First-principles data

Within r2SCAN, Nb<sub>2</sub>BAs (space group R3m, no. 160) is found to have a volume per atom of 14.9 Å³/atom.
MgO (under 3 GPa pressure) was studied in PBE, where its volume per atom equals 9.4 Å³/atom. Experiment gives MgO (Fm-3m) at ambient pressure a volume of 9.35 Å³/atom (300 K, diffraction).
CdAs<sub>2</sub>O<sub>6</sub> (space group P-31m, no. 162) (+1.5% strain applied along the [0001] axis) was studied in PBEsol, where its volume per atom equals 11.3 Å³/atom. As measured, unstrained CdAs2O6 (P-31m) has a volume of 10.91 Å³/atom (293 K, diffraction).
Within r2SCAN+rVV10, BrF (space group P1) is found to have a volume per atom of 21.5 Å³/atom.
Li3MgPd2Ge2 (space group R3m) was studied in r2SCAN, where its volume per atom equals 14.3 Å³/atom.
Within LDA, SrSn (space group Cmcm, no. 63) is found to have a volume per atom of 32.4 Å³/atom. As measured, it has a volume of 34.25 Å³/atom (diffraction).
UCo<sub>4</sub>B<sub>4</sub> (space group P4<sub>2</sub>/nmc, no. 137) was studied in r2SCAN, where its volume per atom equals 9.8 Å³/atom. Measurements on it find a volume of 10.16 Å³/atom (diffraction).
Within PBEsol, wurtzite ZnS is found to have a volume per atom of 19.2 Å³/atom. Experimentally, it has a volume of 19.81 Å³/atom (diffraction).
Pt (+2.4% equibiaxial strain in (001)) was studied in r2SCAN, where its volume per atom equals 15.5 Å³/atom. Measurements on unstrained Pt (Fm-3m) find a volume of 15.09 Å³/atom (diffraction).
ScVH4 (space group P4/mmm) was studied in r2SCAN, where its volume per atom equals 7.6 Å³/atom.
IrCu<sub>2</sub>Al<sub>3</sub> (space group P4/mmm, no. 123) was studied in PBEsol, where its volume per atom equals 13.1 Å³/atom.
ordered Sc<sub>0.5</sub>Ga<sub>0.5</sub>N (space group R3m, no. 160) was studied in PBE, where its volume per atom equals 13.4 Å³/atom.
Cs2HgI4 (space group P21/m) was studied in r2SCAN+rVV10, where its volume per atom equals 47.2 Å³/atom. Experiment gives Cs2HgI4 (P21) a volume of 50.80 Å³/atom (diffraction).
Within Stillinger-Weber (force field), Hg<sub>3</sub>ZnSe<sub>2</sub>TeS (space group Pm, no. 6) is found to have a volume per atom of 27.1 Å³/atom.
Sc<sub>2</sub>IrIn (space group Fm-3m, no. 225) was studied in r2SCAN, where its volume per atom equals 19.1 Å³/atom.
La<sub>2</sub>CH (space group R-3m, no. 166) was studied in r2SCAN, where its volume per atom equals 20.0 Å³/atom.
Within PBE, BaLaScO4 (space group P4/nmm) is found to have a volume per atom of 16.1 Å³/atom.
Within r2SCAN, rutile-type OsO<sub>2</sub> (-3% equibiaxial strain in (110)) is found to have a volume per atom of 10.1 Å³/atom. Experimentally, unstrained OsO2 (P42/mnm) has a volume of 10.75 Å³/atom (diffraction).
Within r2SCAN+U, VO (space group Amm2, no. 38) is found to have a volume per atom of 10.1 Å³/atom. When VO (Fm-3m) is measured, the volume is 8.74 Å³/atom (diffraction).
WCl<sub>4</sub> (space group P2<sub>1</sub>/c, no. 14) was studied in r2SCAN+rVV10, where its volume per atom equals 23.4 Å³/atom.
BeAl<sub>2</sub>S<sub>4</sub> (space group Pnma, no. 62) was studied in r2SCANh, where its volume per atom equals 19.7 Å³/atom.
KO<sub>3</sub>Cl phase II was studied in r2SCAN, where its volume per atom equals 15.9 Å³/atom. When KO3Cl (P21/m) is measured, the volume is 17.05 Å³/atom (diffraction).
gamma-TiAl (space group P4/mmm, no. 123) (+3% equibiaxial strain in (001)) was studied in r2SCAN, where its volume per atom equals 16.5 Å³/atom.
Within PBE, MgPbSe<sub>2</sub> (space group R-3m, no. 166) is found to have a volume per atom of 25.9 Å³/atom.